Computed values

We ran r2SCAN on B4 Gd1 Rh4 (space group P42/nmc) and found that its resistivity times mean free path along worst axis is 18.7 ×10⁻¹⁶ Ω m².

We ran r2SCAN+rVV10 on K3NpS4 (space group P2/c) and found that its sizes of spin moments (with spin-orbit coupling, Np) is 2.21 μB and its sizes of spin moments (with spin-orbit coupling, S) is 0.12 μB.

When La1 Pd1 Sn1 (space group P-62m) is calculated with PBEsol + SOC, the highest phonon energy is 22 meV.

We ran DD-RSH-CAM on Sc substituting for Si (Sc_Si) in sinoite (Si2ON2) (remark: further charges may be stable) and found that its zero phonon line (electron capture at charge 0) is 6.13 eV, its relaxation energy (electron capture at charge 0) is 1.31 eV, its mean phonon energy (electron capture at charge 0) is 88 meV, its lower bound on the Huang Rhys factor (electron capture at charge 0) is 14.8, its classical barrier to nonradiative capture (electron capture at charge 0) is 4.45 eV and its emission peak if radiative (electron capture at charge 0) is 4.82 eV.

We ran HSE06 on Mn1 O3 Ti1 (space group R3c) (under 7.5 GPa) and found that its calculated smallest direct gap is 3.040 eV and its largest spin moment on one atom is 4.090 μB. When Mn1 O3 Ti1 (R3c) at ambient pressure is measured, the ordered moment is 3.9 μB (for Mn, at 2 K, by neutron diffraction).

We ran r2SCAN on Ni9 Sc2 Sn1 (space group P4/mmm) and found that its plasma frequency is 2.81 eV, its rms Fermi velocity is 2.20 ×10⁵ m/s, its resistivity times mean free path is 18.0 ×10⁻¹⁶ Ω m², its lowest plasma frequency is 2.40 eV, its highest plasma frequency is 2.99 eV and its resistivity times mean free path along best axis is 15.7 ×10⁻¹⁶ Ω m².

When Ag2 Au1 Ni1 (space group P4/mmm) (under 3 GPa) is calculated with PBEsol+DMFT, the largest lasting moment of a d shell in the paramagnet is 0.445 μB and the largest instantaneous moment of a d shell is 1.002 μB.

When Ag2 In1 La5 (space group I4/mcm) is calculated with r2SCAN, the magnetisation is 0.046 T and the spin polarisation at Fermi level is -1 %.